DFT results

crystal	symmetry	case	functional	calculated E_g [eV]	experiment
KNaLaCl5	C2/c	-	HSE	6.13	-
ordered Ga0.6Al0.4As0.4Sb0.6	R3m	-	HSE	0.89	-
ordered Cd0.5Hg0.25Zn0.25S	Pm	-	GGA-PBEsol	0.71	-
LaPd2Cu	Pnma	-	r²SCAN	0.00	-
chalcopyrite CuBSe2	-	-	HSE03	2.21	-
Li6CdI8	Fm-3m	-	HSE	3.25	-
Zr2BiSb	R3m	uniaxially strained by -1.5% along [0001]	HISS	0.00	-
Mn2Pd3Ge	P-3m1	under an applied pressure of 6 GPa	GGA-PBEsol	0.00	-
NiIr2Te4	Fd-3m	-	HSE	0.00	-
Sc5RuAu4	P4/mmm	(101) surface, 12.9 Å film	HSE	0.00	-
ordered Mo0.5W0.5S2	P-6m2	-	HSE06+D3(BJ)	1.24	Mo0.5W0.5S2 (alloy, P63/mmc): band gap = 1.4 eV (photoluminescence at ambient conditions)
monazite-type lanthanum arsenate	-	-	HSE	6.35	-